Simulation summary

cesium hexafluorobromate (CsBrF6) [R-3m, rhombohedral] by DFT (PBEsol) -> cell volume per atom 19 Å³/atom; vs measured: CsBrF6 (R-3): volume = 17.48 Å³/atom (diffraction)
Ga1 P1 Pt5 [P4/mmm, tetragonal], -4.5% uniaxial deformation along [110] by HSEsol -> cell volume per atom 14 Å³/atom
Hf1 S3 Se3 Zr2 [R3, rhombohedral], -1% uniaxial deformation along [11-20] by rev-vdW-DF2 -> cell volume per atom 23 Å³/atom
I2 Se2 Zr1 [C2/m, monoclinic], under biaxial strain of +1% in the (001) plane by HSE06+D3(BJ) -> cell volume per atom 31 Å³/atom
Y4Hf3 [I4/mmm], +1% biaxial strain in the (001) plane by PET-OMat-S (machine-learned potential) -> cell volume per atom 28 Å³/atom
In1 La2 Sb1 Te6 [Cm, monoclinic] by MACE-MPA-0+D3(BJ) (machine-learned potential) -> cell volume per atom 35 Å³/atom
Ga1 Lu1 Se2 [R-3m, rhombohedral] by r2SCAN+rVV10 -> cell volume per atom 25 Å³/atom
Cu1 N2 Ti4 Zn1 [P-6m2, hexagonal] by r2SCAN meta-GGA -> cell volume per atom 13 Å³/atom
Cu5 Ga2 Zn1 [P4/mmm, tetragonal] by r2SCAN meta-GGA -> cell volume per atom 12 Å³/atom
Ca2Fe2O5 [Pnma] by r2SCAN+U -> cell volume per atom 12 Å³/atom; vs measured: volume = 12.38 Å³/atom (diffraction)
Rb4Pu3HfTe8 [R-3m] by r2SCAN+rVV10 -> cell volume per atom 37 Å³/atom
HfZrTi2Ge8 [Pmm2], 2 + 2 superlattice by DFT (PBEsol) -> cell volume per atom 17 Å³/atom
Cu6IrO8Cl [Fm-3m] by r2SCAN+U -> cell volume per atom 12 Å³/atom
La5Co2Cu2 [Ima2] by r2SCAN meta-GGA -> cell volume per atom 25 Å³/atom
Al2 Cu1 Ga1 La1 [I4mm, tetragonal], under biaxial strain of +3% in the (001) plane by MACE-MPA-0 (machine-learned potential) -> cell volume per atom 20 Å³/atom
Ag2 Ba1 Sn2 [P4/nmm, tetragonal] by r2SCAN meta-GGA -> cell volume per atom 27 Å³/atom; vs measured: Ag2 Ba1 Sn2 (I4/mmm): volume = 26.26 Å³/atom (diffraction)
Ba1 Ga2 Te4 [P4/nbm, tetragonal] by HISS -> cell volume per atom 35 Å³/atom
Ca3Sc2O7 [I4/mmm] by MACE-MPA-0 (machine-learned potential) -> cell volume per atom 14 Å³/atom
Al2 Fe1 Rh3 [P4/mmm, tetragonal], under biaxial strain of -0.8% in the (001) plane by DFT-LDA -> cell volume per atom 13 Å³/atom
anticotunnite lithium oxide, under biaxial strain of -3% in the (100) plane by SevenNet-l3i5+D3(BJ) (machine-learned potential) -> cell volume per atom 7 Å³/atom; vs measured: unstrained Li2O (Fm-3m): volume = 8.19 Å³/atom (diffraction)
Al1 As6 Bi1 In6 [R3m, rhombohedral] by SevenNet-l3i5 (machine-learned potential) -> cell volume per atom 30 Å³/atom
antimony selenoiodide (SbSeI) [P6_3mc, hexagonal] by SCAN+rVV10 -> cell volume per atom 33 Å³/atom; vs measured: SbSeI (Pnma): volume = 31.15 Å³/atom (diffraction)
B1 indium nitride by DFT-LDA -> cell volume per atom 12 Å³/atom; vs measured: InN (P63mc): volume = 15.39 Å³/atom (diffraction)
Ba2 F1 Ga1 O3 [P4/nmm, tetragonal] by r2SCAN meta-GGA -> cell volume per atom 16 Å³/atom